Computed values

Within DFT-r2SCAN, LaCrAl$_{11}$ (C2/m, monoclinic) is found to have a normalized volume derivative of the magnetic moment, (V/M)(dM/dV) of 1.95 and a hydrostatic bulk modulus of 82.8 GPa.
Within r²SCAN+rVV10, AgCdInS$_3$ (Cm, monoclinic) is found to have an energy spacing of the two uppermost valence bands of 0.38 eV.
crystalline MoTiN2 on amorphous Al2O3 with 7 O/nm² between them was studied in r²SCAN with HSE06 band edges (remark: a learned potential made the glass; doubtful), where its Φ$_{Bp}$ equals 2.478 eV.
SrCuSb (P6$_3$/mmc, hexagonal) was studied in r²SCAN+rVV10, where its percent change in lattice parameter a per 1% change in volume equals 0.23 and its percent expansion of the c axis for 1% volume expansion equals 0.55.
BaCdO$_2$ (P3$_1$21, trigonal) was studied in WC, where its lowest optical phonon frequency at Γ (imaginary shown as negative) equals 15.22 cm⁻¹.
Within r²SCAN+rVV10, from the Fermi surface, shandite-type Ni$_3$In$_2$S$_2$ is found to have an average plasma frequency of 3.29 eV.
KIn$_2$PuCl$_6$ (R3, rhombohedral) was studied in DFT-HSE06, where its calculated energy gap equals 3.47 eV.
Within r²SCAN+rVV10, C15H19NO4 (P-1) is found to have an electric field gradient V$_{zz}$ at N of -7.05 ×10²¹ V/m², a N-site field-gradient asymmetry parameter of 0.33, a N quadrupolar coupling magnitude of 3.49 MHz and a highest NQR transition frequency for N of 2.90 MHz.
Within DFT-HSE06, TiFeRuSi (F$\bar{4}$3m, cubic) is found to have an electronic dielectric constant of 18.8, an index of refraction of 4.34, a birefringence Δn of 0.000, a reflectivity below the band gap of 0.391 and an electronic polarisability of 10.1 Å³ per formula unit.
Ge$_{31}$S$_{62}$Si$_7$ glass was studied in DFT-HSE06 (remark: a learned potential made the glass), where its calculated band gap excluding tail states equals 2.848 eV.
Within DFT-PBEsol, W2IrPt (P4/mmm) is found to have a bulk resistivity at room temperature of 17.4 μΩ cm.
α-NiS (P63/mmc) was studied in DFT-r2SCAN, where its net spin moment equals 0.00 μB per atom.
Within r²SCAN+rVV10, Ba$_2$PdAuBi$_2$ (P$\bar{6}$m2, hexagonal) is found to have a real part of the dielectric constant at a wavelength of 633 nm of 1.4 and an imaginary permittivity ε″ at 633 nm of 15.
the SnO$_2$ (100)/MgSb$_2$O$_6$ (100) interface was studied in r²SCAN+rVV10 with HSE06 band edges, where its ΔE$_v$ (SnO$_2$ relative to MgSb$_2$O$_6$) equals 0.167 eV and its ΔE$_c$ (SnO$_2$ relative to MgSb$_2$O$_6$) equals -0.252 eV.
In the lab, CsCeCdSe3 (Cmcm) shows a = 4.388, b = 15.758, c = 11.424 Å (153 K, diffraction, on the paper's own axes). Within vdW-DF-cx, CsCeCdSe$_3$ (Cmcm, orthorhombic) is found to have an a-axis length of 4.362 angstrom, a lattice constant b of 15.678 angstrom and a unit-cell edge length c of 11.278 angstrom.
CeCoGe$_3$ (I4mm, tetragonal) was studied in DFT-PBEsol, where its lowest optical phonon frequency at Γ (imaginary shown as negative) equals 110.3 cm⁻¹.